HSE06 hybrid DFT gives PbFCl-type CaBrF a computed least direct gap of 6.60 eV and a computed band gap with spin-orbit coupling of 6.43 eV.

r2SCAN meta-GGA gives tetragonal Ba2Ag3InSn4 (P-4m2) a resistivity times mean free path along worst axis of 50.3 ×10⁻¹⁶ Ω m².

r2SCAN+rVV10 gives the (10-10) surface of Y3CuGa2Al3 (P-62m) (6.0 Å film) a density of states within about 0.2 eV of the Fermi level of 0.768 states/eV per atom.

r2SCAN meta-GGA predicts that tetragonal BeCuAgSnTe4 (I-4) has a volume of 28.6 Å³ per atom.

r2SCAN meta-GGA predicts that orthorhombic CsDyZnSe3 (Cmcm) has a formation energy of -1.67 eV per atom.

r2SCAN meta-GGA gives rhombohedral BiMg2MnO6 (R3) a sizes of spin moments (with spin-orbit coupling, Mn) of 2.41 μB and a net spin moment (with spin-orbit coupling) of 2.00 μB per formula unit.

r2SCAN meta-GGA predicts that monoclinic Ti2V (P21/m) has a states at the Fermi level per eV per atom of its element (Ti 3d) of 1.02 and a states at the Fermi level per eV per atom of its element (V 3d) of 0.80.

r2SCAN meta-GGA predicts that tetragonal Nb5Si3 (I4/mcm) ((110) biaxial strain, ε = -1.2%) has a volume of 15.8 Å³ per atom. When unstrained Nb5Si3 (I4/mcm) is measured, the volume is 16.03 Å³/atom (diffraction).

r2SCAN on a learned potential's paths predicts that Al(i) diffusion in hexagonal YbPd2Al3 (P6/mmm) (path: the easiest) has a migration barrier of 1.13 eV.

r2SCAN shifted to the HSE06 gap + spin-orbit coupling gives trigonal CsKTl2Te2 (P-3m1) a refractive index at 589 nm (across c) of 4.00 and a refractive index at 589 nm (along c) of 3.75.

r2SCAN meta-GGA gives the (001) surface of Mg6Sn2Ge (Immm) (ending in Mg2Sn over Mg2Ge) a computed gap at face of 0.32 eV.

r2SCAN meta-GGA gives rhombohedral YScMg2Ag4 (R-3m) a colour CIELAB (L*) of 76, a colour CIELAB (a*) of 2, a colour CIELAB (b*) of 5 and a colour CIELAB (C*) of 6.

HSE06 hybrid DFT predicts that orthorhombic HoCrO3 (Pnma) (remark: 4f levels left out) has a computed band gap of 4.43 eV. Measurements on it find an optical gap of 3.29 eV (from a Tauc plot for direct transitions, at an unstated temperature, by diffuse reflectance, on a powder).

r2SCAN meta-GGA predicts that monoclinic Y6BiP3Se2 (C2/m) has a states at Fermi level with spin-orbit coupling of 0.32 per eV per atom.

SCAN gives hexagonal LaCuGe (P-6m2) ((0001) biaxial strain, ε = +1.5%) a density of states within about 0.2 eV of the Fermi level of 0.548 states/eV per atom, a mean Fermi velocity of 2.605 10⁵ m/s, an energy relative to the unstrained cell of 5.158 meV/atom and a mean in-plane stress, positive in tension of 2.752 GPa.

r2SCAN meta-GGA predicts that MgNi4Au (F-43m) has an absorption of a small sphere in water (400 to 700 nm) of 17 μm²/μm³ and an absorption of a small sphere in water (700 to 1350 nm) of 4.8 μm²/μm³.